Calculated properties

[r2SCAN+SOC] Re3Pt12Cu in P4/mmm, +1.5% shear strain between [001] and [100]: density of electronic states g(E) within roughly 0.4 eV on either side of the Fermi level = 1.045 states/eV per atom
[r²SCAN] Gd2Au5Al10Si2 in I4/mmm, no. 139: Vzz(Gd) = 9.66 ×10²¹ V/m², electric field gradient asymmetry η at the gadolinium nucleus = 0.00, Gd NQCC (absolute value) = 297 MHz, highest NQR transition frequency for Gd = 148 MHz, Vzz(Si) = -2.15 ×10²¹ V/m², electric field gradient asymmetry η at the silicon nucleus = 0.00
[the study of adsorption in HSE06+D4 (starting from r2SCAN's structures)] La3B6C2N(001) surface in C2/m, no. 12: O* adsorption energy ΔE_ads (hybrid DFT, HSE06+D4) = -2.046 eV
[LDA] VH4 in Cccm, no. 66: atomic volume = 5.2 Å³/atom
[r2SCAN+D4] BaMgCO3F2 in P63/m, no. 176: low-frequency dielectric constant = 9.5
[HSE06] Ba2Au2Sn in Immm, +3% biaxial strain in the (100) plane: lowest zone-centre optic mode frequency (negative when imaginary) = 50.51 cm-1
[r2SCAN+rVV10] Rb3VSe4 in Pnma, (010) surface: surface energy per unit area = 0.29 J/m^2
[r2SCAN+U] Fe(SeO3)F(100) surface in P21/c, no. 14, outermost layer O, subsurface Se: displacement of surface oxygen atoms away from the middle of the slab = 0.23 Å
[r²SCAN] NbH2 on a ZnO(000-1) substrate: γ_int = -1.36 J/m^2
[r²SCAN] LiSmSn in P63mc, no. 186: bare Drude plasma energy = 1.69 eV, lowest bare plasma energy over all polarisations = 1.51 eV, lowest plasmon frequency = 12.94 eV, solar absorptance at zero transmittance = 54 %, daylight transmittance of a 10 nm film = 32 %, spectral extent of optical hyperbolicity = 0.00 eV
[r2SCAN+U] Sr2FeTcO6 in I4/m, no. 87: bare Drude plasma energy = 2.11 eV, lowest plasmon frequency = 0.91 eV, energy width of the transparent range above the plasmon = 0.61 eV, solar absorptance at zero transmittance = 77 %, daylight transmittance of a 10 nm film = 82 %, spectral extent of optical hyperbolicity = 0.00 eV
[r2SCAN+D3(BJ)] C18H8N4O2 in C2/m, no. 12, uniaxial [100] strain of +2%, laterally clamped: computed Eg = 1.74 eV
[r²SCAN] alpha-Mg4B2S6O25 (remark: without LO-TO splitting): top zone-centre optical mode = 1437 cm-1
[r2SCAN+U] BaPbNiF6 in P3, no. 143: magnetic moment per atom = 0.22 μB/atom
[r2SCAN+rVV10 shifted to the HSE06 gap] YSbSe3 in R-3: refractive index at 589 nm (E ⊥ c) = 4.24, n (E ∥ c, λ = 589 nm) = 4.22
[HSE06] MgPt2RhO6 in Cmmm, no. 65: computed minimum direct band gap = 1.19 eV
[r²SCAN] YMgSn in Pnma, no. 62: mean net atomic charge of Y from Bader analysis = 1.47 e, mean net atomic charge of Mg from Bader analysis = 1.41 e, mean net atomic charge of Sn from Bader analysis = -2.88 e
[PBEsol] Ti4GaC2 in Cmcm, no. 63: density of electronic states g(E) within roughly 0.4 eV on either side of the Fermi level = 0.530 states/eV per atom
[r²SCAN] thallium phosphide in F-43m, no. 216: density ρ = 7.07 g/cm^3, ΔE vs. competing phases = 197 meV atom⁻¹, atomization energy per atom = 2.59 eV/atom, density of states at the Fermi level = 0.01 per eV per atom
[LDA] o-Fe7C3 in Pnma, no. 62: atomic volume = 8.3 Å³/atom; vs experiment: volume 9.31 Å³/atom (diffraction)
[Boltzmann equation in the hybrid HSE06] double perovskite tricalcium tungstate: fractional contribution of the wave-like channel to κph at room temperature (BTE, HSE06 force constants) = 28.12 %, ratio of largest to smallest principal lattice thermal conductivity at room temperature from the phonon Boltzmann equation at the HSE06 level = 1.11, smallest principal value of the HSE06 BTE lattice thermal conductivity tensor at room temperature = 2.20 W/(m·K), mean relative phonon linewidth at room temperature (HSE06) = 4.8 %, Tr(κph)/3 at room temperature at the HSE06 level = 2.34 W/(m·K)
[r²SCAN] thallium(I) selenate in Pnma, no. 62: atomic volume = 18.9 Å³/atom; vs experiment: volume 18.84 Å³/atom (291 K, diffraction)
[LDA] MgScGaSe4 in P222, no. 16: atomic volume = 25.8 Å³/atom
[r²SCAN] RaSrY4O8 in Pmc21, no. 26: hull distance = 12 meV atom⁻¹, atomization energy per atom = 6.59 eV/atom, density ρ = 6.14 g/cm^3, formation enthalpy with spin-orbit coupling = -3.558 eV/atom
[HSE06] CaCrO3 in C2/c, no. 15: computed minimum direct band gap = 1.84 eV
[r2SCAN+rVV10] La2TeS2 in Immm, no. 71, at 300 kelvin: median phonon MFP for thermal transport = 15 nm, median group speed of heat-conducting phonon modes = 2.0 km s⁻¹, median τ of heat-carrying phonons = 7.2 ps
[derived from AMSET without the carriers' screening of phonons (r2SCAN's bands fitted to HSE06's, with spin-orbit coupling), and from the phonons' Boltzmann equation (r2SCAN+rVV10)] Ba3CeS7 in Imm2, no. 44: peak n-type ZT at room temperature with the calculated lattice thermal conductivity = 0.0087
[HISS] Cd2Mg3S2Te3 in R3m: computed min. direct gap = 1.833 eV
[RPA+ on HSE06's orbitals] CaS, S migration by the vacancy mechanism, rock-salt, charge +2 (remark: not checked against measurements): barrier height for a single migration step of 4.03 Å (shortest jump length) = 2.02 eV
[r²SCAN] La2UN4 in Pbam, no. 55: shear modulus μ = 63.5 GPa, modulus of elasticity = 167 GPa, Poisson's ratio σ = 0.32, density ρ = 8.37 g/cm^3, bulk modulus = 153 GPa, universal anisotropy = 0.65
[r²SCAN] LiLa3GeS7 in P63, no. 173: in-plane (ab) hole effective mass = 2.0 m_0, c-axis hole mass mh,c = 0.38 m_0
[r²SCAN] Sr3AgO4 in P4/mmm, no. 123: bulk modulus K = 95 GPa